Calculated properties

C₇H₉NO₂S (P1, #1), at 2 GPa by DFT (LDA) → calculated minimum direct band gap 3.884 eV
Pb₂ZrS₅Se (P3m1, #156) by HSE06+D3(BJ) → calculated minimum direct band gap 1.170 eV, reciprocal of the direction-averaged inverse hole effective mass 0.612 mₑ, G_VRH 20.73 GPa, modulus of elasticity (Hill average) 53.34 GPa, single-crystal elastic constant C11 119.9 GPa, single-crystal elastic constant C12 35.91 GPa
BiLaKCsS₄ (P2/m, #10) by DFT-HSE06 → calculated minimum direct band gap 2.899 eV
ilmenite-type ZnSnO3 (R-3) by DFT-HSE06 → calculated minimum direct band gap 3.309 eV [experimental value: band gap = 3.7 eV (powder, optical absorption)]
HgLi₂SiSe₂Te₂ (Fmm2, #42), strained +3.6% in shear between [010] and [100] by DFT-HSE06 → calculated minimum direct band gap 1.357 eV, energy relative to the unstrained structure 1.048 meV atom⁻¹, shearing stress 0.343 GPa
Pb2SnSiP4 (I-4) by SCAN0 → calculated minimum direct band gap 1.456 eV
AlB₄N₅ (R3m, #160), at 15 GPa by GFN1-xTB (tight binding) → calculated minimum direct band gap 1.224 eV
Sr2Ca2SiGe (Imma) by PBE0 → calculated minimum direct band gap 1.638 eV
Sn₂PtFeNb₂ (I4̄2d, #122), biaxially strained by -1.5% in the (100) plane by r2SCAN+rVV10 → calculated minimum direct band gap 0.805 eV
GeSi₃ (Pmma, #51) by DFT-HSE06 → calculated minimum direct band gap 1.179 eV
ZnCdMg₂Te₄ (Cm, #8), +0.75% [010] uniaxial strain by DFT-HSE06 → calculated minimum direct band gap 2.311 eV
NaHCl₂ (Pnnm, #58), +1.5% [010] uniaxial strain by DFT-HSE06 → calculated minimum direct band gap 6.858 eV, reciprocal of the direction-averaged inverse hole effective mass 1.470 mₑ, energy relative to the unstrained structure 0.258 meV atom⁻¹, uniaxial tensile stress (negative in compression) 0.294 GPa